Q: What does DFT-r2SCAN give for Li2CuGe (space group F-43m)?
A: The density ρ is 4.83 g/cc, the E_hull (compound itself excluded from the hull) is -24 meV per atom, the energy of cohesion is 3.06 eV atom⁻¹ and the N(E_F) is 0.25 per eV per atom.

Q: What does DFT-r2SCAN give for rhombohedral Ca2Pt9B6 (calcium platinum boride) (space group R-3m, no. 166)?
A: The density ρ is 12.37 g/cc, the energy of cohesion is 5.91 eV atom⁻¹ and the N(E_F) is 0.22 per eV per atom.

Task: estimate the DFT-r2SCAN result for tetragonal LiNb3O4 (lithium niobium oxide) (space group P-4m2, no. 115) (non-spin-polarized).
Answer: density ρ 6.99 g/cc, energy of cohesion 5.84 eV atom⁻¹ and N(E_F) 0.628 per eV per atom

Task: estimate the DFT-PBEsol result for A15 Nb3Sn (space group Pm-3n, no. 223).
Answer: density ρ 9.094 g/cc, mean nearest-neighbour distance 2.705 angstrom, lattice parameter along the a axis 5.255 angstrom and average nearest-neighbor distance at the 12-coordinate Sn site 2.938 angstrom
Experiment gives it a density of 8.92 g/cm³ and a = 5.293 Å (cubic A15, 300 K, X-ray powder diffraction).

Q: What does DFT-r2SCAN give for tetragonal SrSO4 (space group I4_1/amd, no. 141)?
A: The density ρ is 3.62 g/cc and the energy of cohesion is 5.07 eV atom⁻¹.
Experiment gives SrSO4 (celestite, Pnma) a density of 3.972 g/cm³ (299 K, X-ray).

Task: estimate the DFT-r2SCAN result for rhombohedral MgAlB2 (magnesium aluminum boride) (space group R3m, no. 160).
Answer: density ρ 2.65 g/cc, E_hull (compound itself excluded from the hull) 51 meV per atom, energy of cohesion 4.51 eV atom⁻¹ and N(E_F) 0.20 per eV per atom

Q: What does r2SCAN+rVV10 give for monoclinic Hf5N4Se4 (space group P2/m, no. 10)?
A: The density ρ is 9.43 g/cc, the E_hull (compound itself excluded from the hull) is 65 meV per atom and the energy of cohesion is 6.67 eV atom⁻¹.

Task: estimate the DFT-r2SCAN result for SrCeN2 (space group Pmm2).
Answer: density ρ 6.12 g/cc, E_hull (compound itself excluded from the hull) 68 meV per atom and energy of cohesion 5.17 eV atom⁻¹

Q: What does DFT-r2SCAN give for palmierite-type Ba3V2O8?
A: The density ρ is 5.16 g/cc, the E_hull (compound itself excluded from the hull) is -141 meV per atom and the energy of cohesion is 6.07 eV atom⁻¹.
Experimentally, it has a density of 5.14 g/cm³ (hexagonal, 298 K).

Q: What does DFT-r2SCAN give for Be4TlAs3 (space group P4/mmm)?
A: The density ρ is 5.54 g/cc, the energy of cohesion is 3.38 eV atom⁻¹ and the N(E_F) is 0.01 per eV per atom.

Q: What does DFT-r2SCAN give for tetragonal Y2ZrGe2 (yttrium zirconium germanide) (space group P4/mbm, no. 127)?
A: The density ρ is 6.00 g/cc, the energy of cohesion is 5.19 eV atom⁻¹ and the N(E_F) is 0.777 per eV per atom.

Task: estimate the r2SCAN+rVV10 result for monoclinic ordered Cs0.5Li0.5F (space group C2/c, no. 15).
Answer: density ρ 4.29 g/cc, E_hull (compound itself excluded from the hull) -4 meV per atom and energy of cohesion 4.11 eV atom⁻¹

Q: What does r2SCAN+D4 give for rhombohedral C3PN3 (space group R3m, no. 160)?
A: The density ρ is 1.11 g/cc and the E_hull (compound itself excluded from the hull) is 840 meV per atom.

Task: estimate the DFT-r2SCAN result for cubic CaY3Te4 (calcium yttrium telluride) (space group Pm-3m, no. 221).
Answer: density ρ 5.69 g/cc, E_hull (compound itself excluded from the hull) 33 meV per atom, energy of cohesion 4.55 eV atom⁻¹ and N(E_F) 0.50 per eV per atom

Q: What does DFT-PBE give for ThCr2Si2-type KNi2Se2 (space group I4/mmm)?
A: The density ρ is 5.09 g/cc, the E_hull (compound itself excluded from the hull) is 52 meV per atom, the energy of cohesion is 3.64 eV atom⁻¹ and the N(E_F) is 1.18 per eV per atom.

Q: What does r2SCAN+rVV10 give for Co3InSnS2 (space group R-3m)?
A: The density ρ is 7.41 g/cc, the E_hull (compound itself excluded from the hull) is 11 meV per atom and the energy of cohesion is 4.25 eV atom⁻¹.

Q: What does DFT-r2SCAN give for hexagonal LiNiAs (lithium nickel arsenide) (space group P6_3/mmc, no. 194)?
A: The density ρ is 6.04 g/cc, the energy of cohesion is 3.50 eV atom⁻¹ and the N(E_F) is 0.42 per eV per atom.

Task: estimate the DFT (LDA) result for cubic La-Rh-Sn compound LaRh4Sn12 (space group Im-3, no. 204).
Answer: density ρ 8.30 g/cc and N(E_F) 0.58 per eV per atom

Task: estimate the DFT-r2SCAN result for orthorhombic Li-Sn compound LiSn2 (space group Cmce, no. 64) (non-spin-polarized).
Answer: density ρ 5.95 g/cc, energy of cohesion 2.81 eV atom⁻¹ and N(E_F) 0.354 per eV per atom

Q: What does DFT-r2SCAN give for cubic Ba2FeIO6 (space group Fm-3m, no. 225)?
A: The density ρ is 6.52 g/cc, the E_hull (compound itself excluded from the hull) is 146 meV per atom and the energy of cohesion is 4.53 eV atom⁻¹.

Q: What does r2SCAN+rVV10 give for trigonal BaHfCl6 (barium hafnium chloride) (space group P-31c, no. 163)?
A: The density ρ is 3.57 g/cc, the E_hull (compound itself excluded from the hull) is 59 meV per atom and the energy of cohesion is 4.55 eV atom⁻¹.

Task: estimate the DFT-r2SCAN result for tetragonal Ba-Pd compound Ba3Pd8 (space group P-4m2, no. 115).
Answer: density ρ 8.56 g/cc, energy of cohesion 4.03 eV atom⁻¹ and N(E_F) 0.539 per eV per atom

Task: estimate the r2SCAN+rVV10 result for Si6C8N3F15 (space group P3).
Answer: density ρ 2.51 g/cc, E_hull (compound itself excluded from the hull) 10 meV per atom and energy of cohesion 5.90 eV atom⁻¹

Task: estimate the r2SCAN+U result for monoclinic FeCr2O8 (iron chromium oxide) (space group C2/m, no. 12).
Answer: density ρ 3.22 g/cc

Task: estimate the DFT-r2SCAN result for orthorhombic Mg-Rh-Bi compound MgRhBi (space group Pnma, no. 62).
Answer: density ρ 9.42 g/cc, energy of cohesion 3.44 eV atom⁻¹ and N(E_F) 0.42 per eV per atom

Q: What does r2SCAN+rVV10 give for Ba2Cu2ZrS5 (space group C2/m)?
A: The density ρ is 4.95 g/cc, the E_hull (compound itself excluded from the hull) is -46 meV per atom and the energy of cohesion is 5.11 eV atom⁻¹.

Q: What does r2SCAN+rVV10 give for KNaGa2Se4 (space group I422)?
A: The density ρ is 4.44 g/cc, the E_hull (compound itself excluded from the hull) is 24 meV per atom and the energy of cohesion is 3.41 eV atom⁻¹.

Q: What does r2SCAN+U+rVV10 give for triclinic Mn4NBr5 (space group P-1, no. 2)?
A: The density ρ is 4.77 g/cc and the E_hull (compound itself excluded from the hull) is 88 meV per atom.

Task: estimate the DFT (LDA) result for Cs2PdAuCl5 (space group P4/mmm).
Answer: density ρ 5.14 g/cc and N(E_F) 0.09 per eV per atom

Q: What does DFT-r2SCAN give for CuFe2O4 (space group I-4)?
A: The density ρ is 4.36 g/cc, the E_hull (compound itself excluded from the hull) is 152 meV per atom and the energy of cohesion is 4.78 eV atom⁻¹.
When CuFe2O4 (phase not stated) is measured, the density is 5.42 g/cm³ (X-ray density).

Q: What does r2SCAN+U+rVV10 give for monoclinic MnNbI4 (manganese niobium iodide) (space group P2/m, no. 10)?
A: The density ρ is 5.41 g/cc.

Q: What does DFT-r2SCAN give for tetragonal W5Si3?
A: The density ρ is 14.58 g/cc, the E_hull (compound itself excluded from the hull) is 20 meV per atom, the energy of cohesion is 6.89 eV atom⁻¹ and the N(E_F) is 0.46 per eV per atom.
Experiment gives it a density of 14.4 g/cm³ (298 K).